crystal  symmetry  system  functional  remark  result  experimental value
CCdTi2  P6_3/mmc  -  DFT-r2SCAN  -  average partial charge on titanium by Bader partitioning 1.45 e; average partial charge on cadmium by Bader partitioning -0.78 e; average partial charge on carbon by Bader partitioning -2.13 e  -
C4H4AgF4N2NbO  Cmce  -  r²SCAN+rVV10  -  energy above hull (E_hull) 202 meV per atom; cohesive energy per atom 5.02 eV atom⁻¹; ρ_calc 3.08 g cm⁻³  -
BBaGeRh3  Cmcm  -  DFT-r2SCAN  -  principal component of the electric field gradient at the barium site -4.93 ×10²¹ V/m²; barium electric field gradient (EFG) asymmetry parameter 0.55; Ba quadrupolar coupling constant C_Q (absolute value) 28.2 MHz; highest ν_NQR(Ba) 14.8 MHz; principal component of the electric field gradient at the germanium site -10.3 ×10²¹ V/m²; germanium electric field gradient (EFG) asymmetry parameter 0.10  -
Cu2S3Sn  Imm2  -  DFT-r2SCAN  -  stiffness coefficient c11 122 GPa; stiffness coefficient c12 38.2 GPa; stiffness coefficient c13 64.7 GPa; stiffness coefficient c22 126 GPa; stiffness coefficient c23 60.0 GPa; stiffness coefficient c33 97.6 GPa  -
Ga7Ni2Y3  Cmmm  -  DFT-r2SCAN  -  resistivity ρ_a at T = 300 K 24 micro-ohm cm; b-axis resistivity at 300 K 83 micro-ohm cm; ρ_c(300 K) 25 micro-ohm cm  -
Li4O5W  P-1  H in an interstitial position (H_i)  DFT-HSE06  further charges may be stable  ε(+/0) − E_v 4.18 eV; E_c − ε(+/0) 0.88 eV  -
orthorhombic CrO3Tb  -  -  DFT-HSE06  4f levels left out  theoretical bandgap energy 4.41 eV  optical gap 3.27 eV (from a Tauc plot for a direct gap, at an unstated temperature, by diffuse reflectance, on a powder)
F6IrK  R-3m  -  SevenNet-0 (machine-learned potential)  -  C44 4.65 GPa; ν_VRH 0.403; isotropic aggregate V_P 2.176 km s⁻¹; transverse wave speed c_T in a polycrystalline solid 0.876 km s⁻¹; Θ_D (elastic) 116.9 K  -
HfNiSi2Zr  C2/m  -  DFT-r2SCAN  -  Zr quadrupolar coupling constant C_Q (absolute value) 10.8 MHz; highest ν_NQR(Zr) 3.18 MHz; principal component of the electric field gradient at the nickel site 2.41 ×10²¹ V/m²; nickel electric field gradient (EFG) asymmetry parameter 0.33; Ni quadrupolar coupling constant C_Q (absolute value) 9.45 MHz; highest ν_NQR(Ni) 4.81 MHz  -
VZn7  Fm-3m  -  DFT-r2SCAN  -  magnetic moment 0.00 μB per atom  -
21R-SiC  R3m  Si vacancy, site 3a at 0 0 0.62  r²SCAN with HSE06 band edges  -  number of unpaired electrons in the +2 charge state 0.00; number of unpaired electrons in the +1 charge state 1; number of unpaired electrons in the -1 charge state 3; number of unpaired electrons in the -2 charge state 2  -
HfS3SnTe  -  2D slab  DFT-r2SCAN  doubtful: differences from other cells or methods may come from unequal k-meshes, smearings or other settings  in-plane ⟨Y_2D⟩ 58.29 N/m  -
AlAs8Ga7  F-43m  Si on the Ga site (SiGa), Wyckoff site 4a, (x, y, z) = (0, 0, 0), atomic chemical potentials minimizing the defect formation energy  r²SCAN with HSE06 band edges  further charges may be stable  charge-state +1 formation energy (E_F at the VB maximum) -0.37 eV; charge-state 0 formation energy (E_F at the VB maximum) 1.08 eV; charge-state -1 formation energy (E_F at the VB maximum) 3.28 eV  -
NbBO4(110) (I4_1/amd) deposited on tellurium dioxide (100) (P4_12_12)  -  -  r²SCAN+rVV10  -  ideal work of separation (W_sep) 0.146 J/m^2; minimum distance across the interface d_min 2.01 angstrom; interfacial dipole 1.07 eV  -
BaPuS3  Pnma  -  DFT-HSE06  -  theoretical smallest direct gap 1.63 eV  -
Co3PtN  Pm-3m  -2% biaxial strain in the (001) plane  DFT-PBEsol  -  V/N 10.3 A^3/atom  -